Compound	Space group	Case	Method	Result	observed
rock-salt cadmium oxide	-	-1.5% [001] uniaxial strain	DFT-LDA	V/N 12.5 A^3/atom	unstrained CdO (Fm-3m): volume 12.94 Å³/atom (diffraction)
magnesium tantalum oxide (Mg3Ta6O11)	No. 164	temperature: 300	r2SCAN meta-GGA	largest eigenvalue of κ_lat (r2SCAN, phonon BTE, T = 300 K) 19.12 W/mK; isotope-pure κph at T = 300 K, averaged over directions (BTE, r2SCAN) 17.55 W/mK; 4ph scattering rate Γ_4ph normalised by the total rate for heat-carrying modes at 300 K (BTE with r2SCAN force constants) 1.5 %; cutoff MFP giving half of the total lattice thermal conductivity at 300 K by the BTE with the r2SCAN meta-GGA 148.5 nm; aa component of the lattice thermal conductivity tensor at 300 K (BTE with r2SCAN force constants) 19.12 W/mK; b-axis lattice thermal conductivity at 300 K from the Boltzmann transport equation with r2SCAN 19.12 W/mK	-
MgRh2Al intermetallic	No. 123	(110)-oriented surface, 6.4 Å thick film	r2SCAN+SOC	work function 4.46 eV	-
scandium nickel silicide (ScNiSi2)	No. 71	-	r2SCAN meta-GGA	Bader volume averaged over Sc sites 10.8 Å3; Bader volume averaged over Ni sites 15.0 Å3; Bader volume averaged over Si sites 16.5 Å3	-